DFT-HSE06 predicts that U2MgBa3O9 in P-3m1, No. 164 has a computed band gap Eg of 3.80 eV.
r²SCAN+U gives Pu2LiNaBr8 in P2/m, No. 10 a computed band gap Eg of 1.82 eV.
optB86b-vdW predicts that orthorhombic Sr2Ge in Pnma has a computed band gap Eg of 0.35 eV.
PBE0 gives Hf7MnBa16O32 in P4/mmm, No. 123 a computed band gap Eg of 3.63 eV.
DFT-HSE06 predicts that C19H17ClO2 in P-1 has a computed band gap Eg of 3.91 eV.
Experimentally, SnSr2O4 (Cmce) at ambient pressure has an optical gap of 4.6 eV (roughly, at an unstated temperature, by optical absorption). LAK predicts that K2NiF4-type SnSr2O4 in I4/mmm, No. 139 (at 6 GPa) has a computed band gap Eg of 4.13 eV.
DFT-r2SCAN predicts that AlCuSiSe4 in I-4, No. 82 has a computed band gap Eg of 2.37 eV.
DFT-HSE06 predicts that RhK2CsO2 in I4/mmm, No. 139 has a computed band gap Eg of 2.68 eV.
DFT-r2SCAN predicts that AlCdSrNaS4 in Pc, No. 7 has a computed band gap Eg of 3.24 eV.
DD-r²SCANH gives Mg3Hg2Se5 in I-4m2 (+1.5% biaxial strain in the (001) plane, other dimensions held) a computed band gap Eg of 1.53 eV.
DFT-r2SCAN gives BSi2As in I-42d, No. 122 (+1.5% biaxial strain in the (001) plane, other dimensions held) a computed band gap Eg of 0.29 eV.
DFT-HSE06 gives Mo3VB4 in Pm, No. 6 a computed band gap Eg of 0.00 eV.